{"compound": "La2MnSnSe5", "space_group": "#36", "method": "r²SCAN+rVV10", "elastic constant C11 [GPa]": 96.5, "elastic constant C12 [GPa]": 38.7, "elastic constant C13 [GPa]": 49.7, "elastic constant C22 [GPa]": 95.9, "elastic constant C23 [GPa]": 34.9, "elastic constant C33 [GPa]": 84.2}
{"compound": "Hg5ZnSe5Te", "space_group": "#143", "system": "(0001) in-plane biaxial strain of +1%", "method": "r²SCAN50", "theoretical Eg [eV]": 2.41}
{"compound": "SbOF3", "space_group": "#2", "system": "O_F center, Wyckoff 2i, at 0.23 0.56 0.52 in direct coordinates", "method": "r²SCAN+rVV10 with HSE06 band edges", "remark": "further charges may be stable", "acceptor level (0/-1) above Ev [eV]": 2.30, "acceptor level (0/-1) below Ec [eV]": 2.60}
{"compound": "Hf2Se3S", "space_group": "Pmn21", "method": "r²SCAN+rVV10", "rms displacement of Hf along the a axis at 298 K [Å]": 0.080, "RMS atomic displacement (Hf, b axis, 298 K) [Å]": 0.084, "Hf c-axis RMS displacement at 298 K [Å]": 0.116, "rms displacement of Se along the a axis at 298 K [Å]": 0.084, "RMS atomic displacement (Se, b axis, 298 K) [Å]": 0.090, "Se c-axis RMS displacement at 298 K [Å]": 0.092}
{"compound": "NiAs-type NbS", "space_group": "P63/mmc", "lab value": "volume = 15.42 Å³/atom (diffraction)", "method": "MACE-MPA-0 (machine-learned potential)", "mean atomic volume [Å³ per atom]": 15.7}
{"compound": "Ba4AlNbO8", "space_group": "#14", "method": "r2SCAN", "Pugh ratio (K/G)": 2.18, "longitudinal wave speed cL [km s⁻¹]": 4.80, "sound velocity vT (shear mode) [km s⁻¹]": 2.56, "average sound speed v_avg [km s⁻¹]": 2.86, "Debye characteristic temperature [K]": 334, "minimum lattice contribution to the thermal conductivity [W/(m·K)]": 0.85}
{"compound": "Sm3RuO7", "space_group": "#38", "method": "r2SCAN", "elastic constant C44 [GPa]": 82.2, "elastic constant C55 [GPa]": 61.9, "elastic constant C66 [GPa]": 99.9}
{"compound": "K3NaNb4O12", "space_group": "#229", "method": "HSE06", "electron effective mass m* [m0]": 0.40}
{"compound": "Bi3O2(PO4)2", "space_group": "#2", "method": "r2SCAN", "elastic constant C24 [GPa]": -1.8, "elastic constant C25 [GPa]": -1.6, "elastic constant C26 [GPa]": 7.6, "elastic constant C34 [GPa]": -1.8, "elastic constant C35 [GPa]": -15.8, "elastic constant C36 [GPa]": 1.6}
{"compound": "Al2AsBi", "space_group": "#122", "system": "neutral As_Al center, 32-atom supercell", "method": "DD-RSH-CAM", "theoretical largest eigenvalue gap in the neighborhood of the Fermi level [eV]": 0.417, "theoretical HOMO-LUMO energy gap ΔEHL [eV]": 0.417}
{"compound": "C3Si", "space_group": "#51", "method": "r2SCAN", "min. optical phonon freq. at Γ (imag. as negative) [cm^-1]": 265.0}
{"compound": "C16H15NO", "space_group": "P1", "method": "r²SCAN+rVV10", "Pugh ratio (K/G)": 2.54, "longitudinal wave speed cL [km s⁻¹]": 3.57, "sound velocity vT (shear mode) [km s⁻¹]": 1.81, "average sound speed v_avg [km s⁻¹]": 2.03, "Debye characteristic temperature [K]": 292, "minimum lattice contribution to the thermal conductivity [W/(m·K)]": 0.93}